Calculated properties

According to r2SCAN+rVV10, Pt2SnO6 (platinum tin oxide) [C2/m, monoclinic] has a shear modulus of 58.2 GPa, a Young's modulus of 145 GPa, a Poisson ratio of 0.24, a density of 9.29 g/cm³, a hydrostatic bulk modulus of 56.8 GPa and a universal anisotropy index of 6.6.
According to r2SCAN, ThW2O8 [C2/c] has a shear modulus of 34 GPa and a Young's modulus of 90 GPa.
According to r2SCAN+U, BaNi(SeO4)2 [R-3, rhombohedral] has a shear modulus of 33.6 GPa, a Young's modulus of 83.9 GPa, a Poisson ratio of 0.25, a density of 4.90 g/cm³, a hydrostatic bulk modulus of 52.6 GPa and a universal anisotropy index of 1.1.
At the r2SCAN+U level, raspite-type PbWO4 shows a shear modulus of 29 GPa and a Young's modulus of 75 GPa.
At the r2SCAN level, Ca5Al2Bi intermetallic [I4/mcm, tetragonal] shows a shear modulus of 19.8 GPa, a Young's modulus of 49.0 GPa, a Poisson ratio of 0.24, a density of 3.07 g/cm³, a hydrostatic bulk modulus of 30.7 GPa and a universal anisotropy index of 0.91.
According to r2SCAN, chalcopyrite AgInS2 [I-42d, tetragonal] has a shear modulus of 14.9 GPa, a Young's modulus of 41.2 GPa, a Poisson ratio of 0.38, a density of 4.83 g/cm³, a hydrostatic bulk modulus of 58.9 GPa and a universal anisotropy index of 1.2. In experiments on AgInS2 (I-42d), the density is 5 g/cm³ (chalcopyrite, low-temperature form) and the bulk modulus is 54.1 GPa (chalcopyrite).
At the r2SCAN level, KLuO2 (potassium lutetium oxide) [R-3m, rhombohedral] shows a shear modulus of 61 GPa and a Young's modulus of 151 GPa.
According to r2SCAN, cubic AlN [F-43m, cubic] has a shear modulus of 132 GPa and a Young's modulus of 328 GPa. As measured, AlN (P63mc) has a shear modulus of 131 GPa (ceramic, average over several tests, plate impact tests) and a Young's modulus of 320 GPa (295 K, ultrasonic pulse-echo overlap).
According to r2SCAN, La2Zn2SbAsO2 [P4mm] has a shear modulus of 36.3 GPa, a Young's modulus of 92.9 GPa, a Poisson ratio of 0.28, a density of 6.54 g/cm³, a hydrostatic bulk modulus of 68.3 GPa and a universal anisotropy index of 0.65.
At the r2SCAN level, Ca3Pt2Zn intermetallic [Pnma, orthorhombic] shows a shear modulus of 20 GPa and a Young's modulus of 54 GPa.
At the r2SCAN level, Sc12Co6Sn [Im-3] shows a shear modulus of 44 GPa and a Young's modulus of 112 GPa.
At the r2SCAN level, Zr2TiN (zirconium titanium nitride) [Immm, orthorhombic] shows a shear modulus of 78 GPa and a Young's modulus of 199 GPa.
According to r2SCAN+rVV10, Y4SbTe3 [Cmmm, orthorhombic] has a shear modulus of 32.2 GPa, a Young's modulus of 83.2 GPa, a Poisson ratio of 0.29, a density of 6.13 g/cm³, a hydrostatic bulk modulus of 66.3 GPa and a universal anisotropy index of 3.2.
At the r2SCAN+rVV10 level, Li3NbTe4 (lithium niobium telluride) [P-43m, cubic] shows a shear modulus of 4 GPa and a Young's modulus of 10 GPa.
At the r2SCAN level, spinel HgCr2O4 shows a shear modulus of 51 GPa and a Young's modulus of 140 GPa.
At the r2SCAN+rVV10 level, BiAsS3 [Pnma, orthorhombic] shows a shear modulus of 13.6 GPa, a Young's modulus of 35.2 GPa, a Poisson ratio of 0.29, a density of 5.38 g/cm³, a hydrostatic bulk modulus of 24.1 GPa and a universal anisotropy index of 2.4.